Calculated properties

Compound & Space group & Case & Theory & Remark & Result & lab value \\
\hline
L12 CrCo3 & Pm-3m & - & DFT (r2SCAN) & doubtful: the cells may be in different spin or electronic states, so their differences needn't come from the stated change & maximum local spin moment 1.480 Bohr magnetons & - \\
BaLu2O4 & I41/amd & P substituting for O, 1 in 16 & DFT (r2SCAN) & doubtful: two programs disagree under PBEsol & maximum local spin moment 0.579 Bohr magnetons & - \\
Cr$_{4}$MnCaSe$_{8}$ & F-43m, No. 216 & - & HLE16 & - & maximum local spin moment 4.522 Bohr magnetons & - \\
MnZn3Te4 & P-42m & +1.6% biaxial strain in the (110) plane & WC & - & maximum local spin moment 4.114 Bohr magnetons & - \\
Hf2ZrMoO8 & P-42m & - & LAK & - & maximum local spin moment 1.698 Bohr magnetons & - \\
potassium manganese trichloride(100) surface & P4/mbm, No. 127 & slab thickness = 10.3 Å & TPSS & not the ground state & maximum local spin moment 4.527 Bohr magnetons & - \\
FeRbSe$_{2}$ & C2/c, No. 15 & (010) plane strained biaxially by +0.8% & DFT (LDA) & - & maximum local spin moment 2.911 Bohr magnetons & unstrained FeRbSe2 (C2/c): ordered moment 2.66 μB (powder, for Fe, neutron diffraction) \\
Gd3S2F4 & I4/mmm & +3% uniaxial strain along [001] & PBEsol+SOC & - & maximum local spin moment 6.578 Bohr magnetons; largest magnitude of the atomic orbital moment μ$_{L}$ 0.560 Bohr magnetons & - \\
Pb$_{3}$Gd$_{5}$C & P-6c2, No. 188 & - & PBE+U & - & maximum local spin moment 7.110 Bohr magnetons & - \\
V$_{2}$NbTaSe$_{6}$ & R3, No. 146 & - & DFT-PBEsol & doubtful & maximum local spin moment 1.377 Bohr magnetons & - \\
MnCaO$_{2}$ & Pmmn, No. 59 & at 2 gigapascals & DFT-PBEsol & - & maximum local spin moment 4.255 Bohr magnetons & - \\
NiRb$_{3}$O$_{2}$ & P4$_{2}$/mnm, No. 136 & ferromagnetic configuration & PBEsol+U & - & maximum local spin moment 0.996 Bohr magnetons & - \\